First-principles data

formula & symmetry & case & expt. & theory & remark & result \\
\hline
orthorhombic In2W3O12 & - & -1.5% (001) biaxial strain & unstrained In2W3O12 (Pbcn): volume 18.38 Å³/atom (diffraction) & r2SCAN & - & volume 18.3 Å³ per atom \\
C(0001) (P6_3/mmc)/BeSe(110) (F-43m) & - & - & - & r2SCAN+rVV10 & - & shortest distance across 3.47 Å; interface dipole -0.197 eV \\
Sr7CaPt2O12 & R32 & T = 300 K & - & r2SCAN & - & lattice thermal conductivity (a) 3.7 W/(m K); lattice thermal conductivity (b) 3.7 W/(m K); lattice thermal conductivity (c) 4.7 W/(m K) \\
Ni4Cu3Ag2 & Imm2 & - & - & r2SCAN & - & net moment 0.18 μB per atom \\
Cs2Li2GeO4 & P-1 & (101) surface, outermost layer Li, subsurface 2 Cs, from the bulk band edges & - & HSE06 & - & surface ionization energy 4.48 eV \\
CuGeTeO6 & C2/c & - & - & r2SCAN & - & distance to the next valence band of its spin 0.00 eV \\
Mg2YSiGe & Cmmm & superlattice with a 1 + 1 repeat & - & rSCAN & doubtful: it includes the strain energy of another functional's geometry & energy of formation -0.46 eV per atom \\
PbGe9 & I-4m2 & - & - & r2SCAN+rVV10 & - & density of states within about 0.2 eV of the Fermi level 0.039 states/eV per atom \\
Sr2YRh4Sn3 & P-4m2 & (101) surface, outermost layer Sr, subsurface RhSn & - & r2SCAN & - & work function 3.13 eV \\
Ba8PdAg2 & C2/m & - & - & r2SCAN & - & elastic constant (C44) 3.6 GPa; elastic constant (C55) 7.1 GPa; elastic constant (C66) 6.8 GPa; elastic constant (C15) -1.9 GPa; elastic constant (C25) -0.4 GPa; elastic constant (C35) 0.9 GPa \\
La2BN3 & P21/c & - & - & the learned potential PET-MAD, at its own relaxed structure and not DFT's & - & volume in a learned potential, at its own relaxed structure 14.49 Å³ per atom; formation energy in a learned potential, at its own relaxed structures -1.465 eV per atom; energy above rivals in a learned potential, at its own relaxed structures 120 meV per atom \\
Y6MgTe8 & Fm-3m & - & - & r2SCAN+rVV10 & - & bulk modulus 59 GPa \\